[LDA] trigonal TaVN (tantalum vanadium nitride) [P3m1, no. 156]: volume = 11.6 Å³ per atom
[PBE] orthorhombic-II hafnium dioxide, -2.25% (100) biaxial strain: energy relative to the unstrained cell = 13.17 meV/atom, mean in-plane stress, positive in tension = -9.860 GPa
[r²SCAN] Lu2YMg3 [P-3m1]: density = 5.37 g/cm³, energy above competing phases = 1 meV/atom, cohesive energy = 3.05 eV/atom, states at Fermi level = 1.05 per eV per atom
[r²SCAN] rhombohedral K2Pd3O4 (potassium palladium oxide) [R-3m, no. 166]: volume = 17.9 Å³ per atom
[HSE06] ZrVF6 [R-3]: computed least direct gap = 3.32 eV
[r²SCAN] LiPdAgH3 [P3m1]: density = 6.82 g/cm³, energy above competing phases = 164 meV/atom, cohesive energy = 2.69 eV/atom, states at Fermi level = 0.10 per eV per atom
[r2SCAN, of the electrons alone] tetragonal Cs2NaLaBr6 (cesium sodium lanthanum bromide) [I4/m, no. 87]: birefringence = 0.010, refractive index = 1.712
[PBEsol] trigonal Al-Cu compound Al2Cu [P-3m1, no. 164]: resistivity times mean free path, ρλ (in the basal plane) = 8.889 10⁻¹⁶ Ω m², resistivity times mean free path, ρλ (along c) = 13.21 10⁻¹⁶ Ω m²
[r²SCAN] tetragonal Ti-Nb-Mn-Ga compound TiNbMn2Ga [I4mm, no. 107]: density = 7.35 g/cm³, energy above competing phases = 120 meV/atom, cohesive energy = 4.25 eV/atom, states at Fermi level = 0.38 per eV per atom
[r2SCANh] w-aluminium nitride: formation energy = -1.66 eV per atom; vs experiment: formation enthalpy = -318 kJ/mol (hexagonal, 298.15 K)
[r2SCAN+U] hexagonal RbFeSiO4 [P63, no. 173]: density = 3.44 g/cm³, energy above competing phases = -27 meV/atom
[r2SCAN+rVV10] triclinic Na2PdP2O7 [P-1, no. 2], non-spin-polarized: density = 3.31 g/cm³, cohesive energy = 4.90 eV/atom
[r²SCAN] orthorhombic SmAuAs2 (samarium gold arsenide) [Pnma, no. 62]: density = 9.65 g/cm³, energy above competing phases = 55 meV/atom, states at Fermi level = 0.11 per eV per atom
[r²SCAN] tetragonal Zr-Ni compound Zr2Ni [I4/mcm, no. 140]: volume = 18.3 Å³ per atom; vs experiment: volume = 18.47 Å³/atom (diffraction)
[MACE-MPA-0 (machine-learned potential)] orthorhombic SnGe5 (tin germanide) [Imm2, no. 44], +2.4% (100) biaxial strain: energy relative to the unstrained cell = 10.34 meV/atom, mean in-plane stress, positive in tension = 2.630 GPa
[r2SCAN+U] rhombohedral Li3FeF6 (lithium hexafluoroferrate(III)) [R3, no. 146]: computed least direct gap = 4.03 eV
[r2SCAN+rVV10] LiBeBN2 [Cmme]: formation energy = -1.10 eV per atom
[revPBE] rock-salt NaF [Fm-3m] (remark: doubtful): hole mass (harmonic mean over directions) = 2.775 m_e
[isotropic Eliashberg theory in r2SCAN] rhombohedral Pt4PbSb7 (platinum lead antimonide) [R3, no. 146]: superconducting temperature by isotropic Eliashberg theory in r2SCAN = 0.0 K
[r2SCAN+rVV10] ThMnSiN [P4/nmm]: largest atomic moment = 3.22 μB, magnetisation = 0.00 T, size of the spin polarisation at Fermi level = 0.0 %, lead of parallel spins over the best other order = -61 meV per magnetic atom
[PBE] monoclinic Pa2O5 (protactinium(V) oxide) [C2/c, no. 15]: density = 8.00 g/cm³, energy above competing phases = 63 meV/atom, cohesive energy = 7.72 eV/atom; vs experiment: Pa2O5 (cubic fluorite-related, Fm-3m): density = 11.14 g/cm³
[r²SCAN] Th2N2BrF [R3m]: formation energy = -2.64 eV per atom
[PBEsol] tetragonal Hf2NbCN2 [I4mm, no. 107]: elastic constant C33 = 623.0 GPa, elastic constant C44 = 138.8 GPa, Poisson's ratio (Hill average) = 0.243, longitudinal speed of sound in a polycrystal = 6.652 km/s, transverse speed of sound in a polycrystal = 3.877 km/s, elastic Debye temperature = 570.2 K
[r²SCAN] orthorhombic beryllium silicon nitride: density-of-states mass of the electrons = 0.78 mₑ, electron mass in the lightest direction = 0.36 mₑ, electron mass in the heaviest direction = 0.60 mₑ, electrons' distance to the next band at their edge = 0.62 eV, density-of-states mass of the holes = 2.46 mₑ, hole mass in the lightest direction = 1.00 mₑ
[HSE06] tetragonal LaOI (lanthanum oxide iodide) [P4/nmm, no. 129]: computed band gap = 4.59 eV; vs experiment: band gap = 4.82 eV (powder, diffuse reflectance)
[r²SCAN] rhombohedral ordered Li2Se0.5S0.5 [R-3m, no. 166], (2,2) superlattice: formation energy = -1.47 eV per atom
[optB88-vdW] AlSb [F-43m], +2.25% uniaxial strain along [111]: hole mass (harmonic mean over directions) = 0.156 m_e, energy relative to the unstrained cell = 4.125 meV/atom, uniaxial stress, positive in tension = 1.962 GPa; vs experiment: unstrained AlSb (F-43m): hole mass = 0.4 m_e (mean value)
[PET-MAD-S 1.6 (machine-learned potential)] YScGaN3 [P3m1]: elastic constant C44 = 85.50 GPa, Poisson's ratio (Hill average) = 0.305, longitudinal speed of sound in a polycrystal = 7.177 km/s, transverse speed of sound in a polycrystal = 3.800 km/s, elastic Debye temperature = 556.8 K
[DD-r2SCANH] triclinic Al2Si3O8F2 [P1, no. 1]: computed band gap = 10.47 eV
[r²SCAN] Nd4Zn3Al [Im-3m] (remark: 4f moments left out): magnetic moment = 0.00 μB per atom
[r2SCAN+U] K2NiMnCl6 [P21/c]: largest atomic moment = 4.45 μB, magnetisation = 0.00 T, lead of parallel spins over the best other order = -72 meV per magnetic atom
[PET-OMat-S (machine-learned potential)] rhombohedral Au-Ag compound AuAg [R-3m, no. 166]: formation energy = -0.03 eV per atom; vs experiment: Ag0.5Au0.5 (alloy, Fm-3m): formation enthalpy = -0.95 kcal/mol (solid solution)